Q: What does an estimate of Ce³⁺'s light (PBEsol ΔSCF and a learned potential's force constants) give for Y2O2(SO4) (space group C2/c)?
A: The estimated Stokes shift of the Ce³⁺ emission is 0.22 eV and the estimated spectral width of each of the two luminescence bands of trivalent cerium at 300 K is 194 meV.

Q: What does an estimate of Ce³⁺'s light (r²SCAN+U ΔSCF and a learned potential's force constants) give for LuBa2H3O2 (space group Cccm)?
A: The estimated Stokes shift of the Ce³⁺ emission is 0.33 eV and the estimated spectral width of each of the two luminescence bands of trivalent cerium at 300 K is 286 meV.

Task: estimate the an estimate of Ce³⁺'s light (PBEsol ΔSCF and a learned potential's force constants) result for SrAl2SiO3N2 (space group P212121).
Answer: estimated Stokes shift of the Ce³⁺ emission 0.49 eV and estimated spectral width of each of the two luminescence bands of trivalent cerium at 300 K 285 meV